| Crystal | Symmetry | System | Theory | Result | measured |
|---|---|---|---|---|---|
| Lu₂FeB₆ | Pbam | - | r²SCAN | plasma frequency 1.83 eV; rms Fermi velocity 3.04 ×10⁵ m/s; resistivity times mean free path 48.4 ×10⁻¹⁶ Ω m²; lowest plasma frequency 1.54 eV; highest plasma frequency 2.00 eV; resistivity times mean free path along best axis 41.1 ×10⁻¹⁶ Ω m² | - |
| FeInO | P4/mmm | - | r²SCAN+rVV10 | absorption of a small sphere in water (400 to 700 nm) 26 μm²/μm³; absorption of a small sphere in water (700 to 1350 nm) 3.1 μm²/μm³ | - |
| Mg₂TaNbN₄ | P2/m | - | r²SCAN | field gradient Vzz (Ta) -8.04 ×10²¹ V/m²; field gradient's asymmetry (Ta) 0.03; quadrupole coupling size (Ta) 616 MHz; highest NQR line (Ta) 132 MHz; field gradient Vzz (Nb) -3.12 ×10²¹ V/m²; field gradient's asymmetry (Nb) 0.04 | - |
| AgScZr2 | Pmm2 | - | SCAN | density of states within about 0.2 eV of the Fermi level 1.184 states/eV per atom; mean Fermi velocity 2.306 10⁵ m/s | - |
| Cs₂TeSeS | Cc | - | DD-RSH-CAM with spin-orbit coupling | computed excess of the least direct gap over the band gap by DD-RSH-CAM 0.02 eV | - |
| ErCdNpO₆ | P4₂nm | - | r²SCAN | energy of formation -2.72 eV/atom | - |
| monoclinic indium niobate | - | +2% equibiaxial strain in (001) | r²SCAN | volume 12.4 Å³/atom | unstrained InNbO4 (P2/c): volume = 11.96 Å³/atom (diffraction) |
| Ba2NiCuN | P4/mmm | - | r²SCAN | mean Bader charge (Ba) 1.16 e; mean Bader charge (Ni) 0.01 e; mean Bader charge (Cu) -0.91 e; mean Bader charge (N) -1.42 e | - |